Calculations on hexagonal LaCuSn (space group P6₃/mmc) with r²SCAN yield a shear elastic modulus of 43.3 GPa, a Young modulus of 108 GPa, a Poisson coefficient of 0.25, a D_calc of 7.06 g/cm³, a bulk modulus of elasticity of 68.4 GPa and a universal anisotropy index A^U of 0.27. With HSE, we obtain for tetragonal AgGa₅S₈ (space group P4̄) a net magnetic moment μ of 0.00 μB/atom. Calculations on an orthorhombic LuZn₂(110) slab (space group Imma) (film thickness 5.5 Å) with HISS yield a work function φ of 3.50 eV. With r²SCAN, we obtain for cubic HfNiCu₄ (space group F4̄3m) a mean Hf Bader volume of 13.3 Å³, a mean Ni Bader volume of 14.2 Å³ and a mean Cu Bader volume of 12.3 Å³. Calculations on Pb3CdSeTe3 (space group Cm) (+1% biaxial strain in the (001) plane) with r²SCAN yield a directionally averaged hole effective mass (harmonic mean) of 0.287 m_0, a strain energy of 1.513 meV per atom and an average in-plane stress (σxx + σyy)/2 (tensile > 0) of 0.783 GPa. Calculations on orthorhombic CsPr(SO₄)₂ (space group Pnna) with r²SCAN yield a highest lattice vibrational frequency of 1211 1/cm, a highest LO phonon frequency at Γ of 1211 1/cm, a centroid of the phonon DOS of 466 1/cm, a Debye temperature from the mean phonon frequency of 894 K, a maximum phonon gap of 326 1/cm and a zero-point energy of 86.7 meV per atom. Calculations on orthorhombic Ce(CN₂)F (space group Cmcm) with r²SCAN yield an electron occupation of the 2p subshell per nitrogen atom of 3.8, a centroid of the occupied N 2p PDOS (E_VBM = 0) of -5.02 eV, an electron occupation of the 2p subshell per fluorine atom of 5.6 and a centroid of the occupied F 2p PDOS (E_VBM = 0) of -5.54 eV. Calculations on monoclinic Ba₂Ag(PO₄)₂ (space group C2/m) with r²SCAN shifted to the HSE06 gap yield an index of refraction at 589 nm for light polarized 12° from the c-axis of 1.67, a real part of the refractive index at 589 nm with the electric field 27° off the a axis of 1.91 and a refractive index for 589 nm light polarised parallel to the b-axis of 2.89. Calculations on hexagonal AgAlO₂ (space group P6₃/mmc) with r²SCAN yield an average volume per atom of 11.0 Å3/atom. Measurements on AgAlO2 (P63/mmc) find a volume of 11.09 Å³/atom (diffraction). With r²SCAN, we obtain for tetragonal BeSiN₂ (space group P4̄m2) a bulk modulus of 247 GPa. Calculations on monoclinic PtNb₈Se₂₀ (space group C2/m) with r²SCAN+rVV10 yield an exfoliation energy per unit area of 21.88 meV/Å^2. With r²SCAN, we obtain for tetragonal TaSi₂ (space group I4/mmm) a mean Ta Bader volume of 13.9 Å³ and a mean Si Bader volume of 14.8 Å³.